DFT results

Cu2Ag3Zn4 (space group C2/m)
functional: DFT (r2SCAN)
minimum copper–zinc bond distance d_min: 2.51 Å
minimum copper–silver bond distance d_min: 2.65 Å

tetragonal Li2Pd2H (space group P4/mmm, #123)
functional: DFT (PBEsol)
G-modulus: 38 GPa
Young's modulus E: 99 GPa

monoclinic AuBi3 (space group P21/m, #11)
functional: r2SCAN+rVV10
monolayer thickness between outermost atomic centers: 4.00 Å
bulk interlayer spacing: 5.85 Å
distance of closest approach between atoms of different layers: 3.42 Å

Ba2SnSbTe5 (space group Cmc21)
functional: r2SCAN+rVV10
N_5p(EF) of Te in states/(eV·Te atom): 0.19

(112) tetragonal CsI2 surface (space group I4/mmm, #139)
functional: r2SCAN+rVV10
E_surf: 0.16 J m⁻²

tetragonal Co2Ni4In2BC (space group I4/mmm, #139)
functional: r2SCAN+rVV10
DOS within ~0.2 eV of EF: 0.376 states/eV per atom
degree of spin polarisation around EF: -3.17 %
maximum atom-resolved spin moment: 1.160 Bohr magnetons

orthorhombic MnPd2PtO6 (space group Cmmm, #65), +0.75% biaxial strain in the (001) plane
functional: WC
DOS within ~0.2 eV of EF: 0.400 states/eV per atom
degree of spin polarisation around EF: -29.03 %
maximum atom-resolved spin moment: 4.066 Bohr magnetons

Ba2LaGaS5 (space group Cmc21)
functional: r2SCAN+rVV10
density-of-states mass of conduction electrons: 0.47 mₑ
CB effective density of states at 300 K: 8.2e+18 per cm³
splitting between the lowest and second-lowest conduction bands: 0.33 eV
effective mass of holes: 1.1 mₑ
hole DOS effective mass: 1.8 mₑ
effective density of states at the valence band edge at 300 K: 6.2e+19 per cm³

tetragonal FeAsO4 (space group I41md, #109)
functional: r2SCAN+U
largest atomic magnetic moment: 3.95 Bohr magnetons
saturation magnetization: 0.00 T
energy gain of the FM state over the most stable alternative spin configuration: -90.5 meV per magnetic atom
observed: FeAsO4 (P21/c): ordered moment = 4.01 μB (for Fe, 4.2 K, time-of-flight neutron powder diffraction)

LaAuGa3 (space group I4mm)
functional: DFT (r2SCAN)
minimum gold–gallium bond distance d_min: 2.51 Å
minimum lanthanum–gallium bond distance d_min: 3.26 Å

orthorhombic MgZrRh (space group Pnma, #62), Pd-on-Rh substitution, 1 in 8
functional: DFT (PBEsol)
DOS within ~0.4 eV of EF: 0.616 states/eV per atom

Co2RhAl4 (space group R-3m)
functional: hybrid DFT (HSE06)
computed band gap: 0.00 eV

trigonal RbNiScCl6 (space group P312, #149)
functional: r2SCAN+U+rVV10
computed minimum direct energy gap: 3.84 eV

monoclinic Zn (space group C2/m, #12)
functional: DFT (r2SCAN)
spectral width of the hyperbolic regime: 0.00 eV
average interband ε₂ between 800 and 2500 nm: 22

orthorhombic ScNi5Ge2 (space group Immm, #71)
functional: DFT (r2SCAN)
size of the Ge NMR quadrupolar coupling CQ: 32.0 MHz
position of the highest-frequency peak in the germanium NQR spectrum: 5.32 MHz

tetragonal VIr3In2 (space group P4/mmm, #123)
functional: r2SCAN+SOC
m_orb(V) for M ∥ c: 0.063 Bohr magnetons
V orbital magnetic moment (spin quantization axis along a): 0.034 Bohr magnetons